Computed values

Fe4Ti3Si in Im-3m was studied in PBEsol+DMFT, where its Sommerfeld parameter γ equals 3.208 mJ/(mol K²).
Within PBEsol+DMFT, MgNi4Ga3 in R-3m (at 2 GPa) is found to have a Sommerfeld parameter γ of 8.304 mJ/(mol K²).
Within PBEsol+DMFT, Mo3PbO8 in Immm is found to have a Sommerfeld parameter γ of 64.39 mJ/(mol K²).
Within PBEsol+DMFT, VPt3 in Pm-3m (+2% uniaxial strain along [111]) is found to have a Sommerfeld parameter γ of 43.76 mJ/(mol K²).
Ti6InSn in Pm-3 was studied in PBEsol+DMFT, where its Sommerfeld parameter γ equals 42.840 mJ/(mol K²).
Within PBEsol+DMFT, Ta3Mo in P4/nmm is found to have a Sommerfeld parameter γ of 11.420 mJ/(mol K²).
Within PBEsol+DMFT, RuCo3Ni2 in Amm2 is found to have a Sommerfeld parameter γ of 96.90 mJ/(mol K²).
Within PBEsol+DMFT, the Ir2Co(100) surface in C2/m (9.3 Å film) is found to have a Sommerfeld parameter γ of 23.709 mJ/(mol K²).
Within PBEsol+DMFT, HfNi2As2 in I4/mmm is found to have a Sommerfeld parameter γ of 6.245 mJ/(mol K²).
1T'-molybdenum(IV) telluride (MoTe2) (at 1 GPa) was studied in PBEsol+DMFT, where its Sommerfeld parameter γ equals 3.309 mJ/(mol K²).
Within PBEsol+DMFT, CdScRhPt in F-43m is found to have a Sommerfeld parameter γ of 7.352 mJ/(mol K²).
YZr2Ni in P4mm was studied in PBEsol+DMFT, where its Sommerfeld parameter γ equals 7.900 mJ/(mol K²).
The (001) surface of ScNbGe in I4/mmm (22.2 Å film) was studied in PBEsol+DMFT, where its Sommerfeld parameter γ equals 8.418 mJ/(mol K²).
Fe3Co2Ni in P4mm was studied in PBEsol+DMFT, where its Sommerfeld parameter γ equals 88.14 mJ/(mol K²).
Zr3NiN in Cmcm was studied in PBEsol+DMFT, where its Sommerfeld parameter γ equals 6.245 mJ/(mol K²).
the Pt2Pd2Ni5(100) surface in C2/m (10.4 Å film) was studied in PBEsol+DMFT, where its Sommerfeld parameter γ equals 119.34 mJ/(mol K²).
Within PBEsol+DMFT, the (001) surface of CaNiIn2 in Cmcm (3.8 Å film) is found to have a Sommerfeld parameter γ of 12.336 mJ/(mol K²).
Within PBEsol+DMFT, VS2 in R-3m (-1.6% biaxial strain in the (0001) plane) is found to have a Sommerfeld parameter γ of 7.095 mJ/(mol K²).
NbRuRhCu in Pmmm (on the lattice of NbRuNiCu) was studied in PBEsol+DMFT, where its Sommerfeld parameter γ equals 11.984 mJ/(mol K²).
LuTi2Ga4 in I4/mmm (+2.4% uniaxial strain along [001]) was studied in PBEsol+DMFT, where its Sommerfeld parameter γ equals 17.549 mJ/(mol K²).
Within PBEsol+DMFT, CaNi2As2 in P4/nmm (-4.5% biaxial strain in the (001) plane) is found to have a Sommerfeld parameter γ of 9.175 mJ/(mol K²). Experimentally, CaNi2As2 (I4/mmm) has a Sommerfeld coefficient of 9.3 mJ/(mol K²) (from 2 to 10 K, from the heat capacity, on a single crystal).
HfZrNiSi3 in Pm was studied in PBEsol+DMFT, where its Sommerfeld parameter γ equals 12.204 mJ/(mol K²).
Within PBEsol+DMFT, the TmNiSb(110) surface in F-43m (4.4 Å film) is found to have a Sommerfeld parameter γ of 2.184 mJ/(mol K²).
the HfRhCoGa(110) surface in F-43m (4.3 Å film) was studied in PBEsol+DMFT, where its Sommerfeld parameter γ equals 7.460 mJ/(mol K²).